zinc-blende GeC (space group F-43m)
functional: PET-OMAD-S (machine-learned potential)
transverse wave speed c_T in a polycrystalline solid: 4.896 km/s
Debye temperature from elastic constants: 704.0 K

AgCuIn2Te4 (space group No. 82)
functional: PET-OMAD-S (machine-learned potential)
transverse wave speed c_T in a polycrystalline solid: 1.621 km/s
Debye temperature from elastic constants: 171.8 K

PbSnTe2 (space group No. 123)
functional: PBEsol
transverse wave speed c_T in a polycrystalline solid: 1.970 km/s
Debye temperature from elastic constants: 204.5 K
measured: Pb0.50Sn0.50Te (alloy, NaCl type, Fm-3m): Debye temperature 181.7 K (6.8e+19 carriers per cm³, from elastic constants)

N2TiY (space group No. 123)
functional: PBEsol
transverse wave speed c_T in a polycrystalline solid: 5.184 km/s
Debye temperature from elastic constants: 748.5 K

AlBGaP3 (space group No. 156)
functional: PBEsol
transverse wave speed c_T in a polycrystalline solid: 4.331 km/s
Debye temperature from elastic constants: 553.3 K

YZn (space group No. 166)
functional: PBEsol
transverse wave speed c_T in a polycrystalline solid: 2.393 km/s
Debye temperature from elastic constants: 284.3 K
measured: YZn (Pm-3m): Debye temperature 307 K (from the elastic constants, on a single crystal)

Al4AsP3 (space group No. 160)
functional: PBEsol
transverse wave speed c_T in a polycrystalline solid: 4.029 km/s
Debye temperature from elastic constants: 483.6 K

Mg2O6SnTi (space group No. 146)
functional: rigid-ion Morse (force field)
transverse wave speed c_T in a polycrystalline solid: 3.962 km/s
Debye temperature from elastic constants: 592.2 K

K8SeTe3 (space group No. 221)
functional: PBEsol+D3(BJ)
transverse wave speed c_T in a polycrystalline solid: 1.693 km/s
Debye temperature from elastic constants: 166.2 K

Ga2InN3 (space group No. 119)
functional: PBEsol
transverse wave speed c_T in a polycrystalline solid: 3.550 km/s
Debye temperature from elastic constants: 505.9 K

Al2AsSb (space group No. 115)
functional: PBE+D3(BJ)
transverse wave speed c_T in a polycrystalline solid: 2.901 km/s
Debye temperature from elastic constants: 325.1 K

Ba3SrS4 (space group Pm-3m)
functional: PBEsol
transverse wave speed c_T in a polycrystalline solid: 2.549 km/s
Debye temperature from elastic constants: 269.2 K